Calculated properties

Task: estimate the hybrid DFT (HSE06) result for monoclinic CoPt3 in C2/m ((001) plane strained biaxially by +3.6%).
Answer: lowest optical phonon at the zone centre (negative if imaginary) 74.19 cm⁻¹

Task: estimate the DFT (r2SCAN) result for CaMo4Au2 in I4/mmm.
Answer: energy of formation 0.51 eV per atom

Q: What does DFT (r2SCAN) give for CsCrO3Cl in Pnma?
A: The mean phonon frequency (Cs) is 54 cm-1, the mean phonon frequency (Cr) is 410 cm-1, the mean phonon frequency (Cl) is 167 cm-1 and the mean phonon frequency (O) is 419 cm-1.

Q: What does hybrid DFT (HSE06) give for a neutral Mg vacancy in tetragonal ordered Mg0.5Cd0.5O in I-42d (32-site supercell, all Δμ = 0 relative to the elemental phases)?
A: The defect formation energy is 9.20 eV.

Q: What does r2SCAN+U give for triclinic Cs3Mo4O4(PO4)3 in P1?
A: The effective density of valence states at 300 K is 1.7e+20 per cm³, the distance to the next valence band of its spin is 0.01 eV and the distance to the valence top of the other spin is 0.31 eV.

Q: What does DFT (r2SCAN) give for monoclinic Na6ZnSi2 in C2/m?
A: The mean electron mass is 0.30 electron masses.

Q: What does DFT (r2SCAN) give for tetragonal GdPd2Ge2 in I4/mmm?
A: The volume is 18.4 Å³ per atom.

Q: What does r2SCAN+U shifted to the HSE06 gap give for Sr2CrNbO6 in C2/m?
A: The refractive index at 589 nm (nearly perpendicular to the bc plane) is 2.22, the refractive index at 589 nm (at 27° from b) is 2.22 and the refractive index at 589 nm (at 26° from c) is 2.24.

Task: estimate the rVV10 result for triclinic C54H58Sn2 in P-1.
Answer: bulk modulus 10 GPa

Q: What does DFT (r2SCAN) give for orthorhombic RhAsS in Pca21?
A: The electron mass (along c) is 0.49 m_e, the electron mass (along a) is 0.63 m_e and the electron mass (along b) is 0.99 m_e.

Task: estimate the r2SCAN+U+rVV10 result for monoclinic CrRe2O8 in C2/m.
Answer: hole density of states mass 9.8 m_e, effective density of valence states at 300 K 7.7e+20 per cm³ and distance to the next valence band of its spin 1.59 eV

Q: What does r2SCAN+rVV10 give for monoclinic Rb2ScPuSe4 in P2/m?
A: The mean Bader basin volume (Rb) is 28.0 Å³, the mean Bader basin volume (Sc) is 11.4 Å³, the mean Bader basin volume (Pu) is 21.5 Å³ and the mean Bader basin volume (Se) is 36.7 Å³.

Task: estimate the DFT (r2SCAN) result for orthorhombic Li2MnN2 in Ibam.
Answer: bulk modulus 91 GPa

Q: What does DFT-PBEsol give for orthorhombic V2IrRh5 in Amm2?
A: The energy of formation is -0.43 eV per atom.

Q: What does r2SCAN+rVV10 give for FeSi-type PdGa(111) deposited on hexagonal indium nitride (10-10) (remark: this method failed a lab check: work of separation)?
A: The work of separation is 2.43 J/m².

Task: estimate the hybrid DFT (HSE06) result for brownmillerite barium indium oxide.
Answer: computed least direct gap 2.29 eV, density 6.36 g/cm³ and energy above competing phases -6 meV/atom
In experiments on it, the optical gap is 2.94 eV (at an unstated temperature, by diffuse reflectance spectroscopy, on a polycrystal).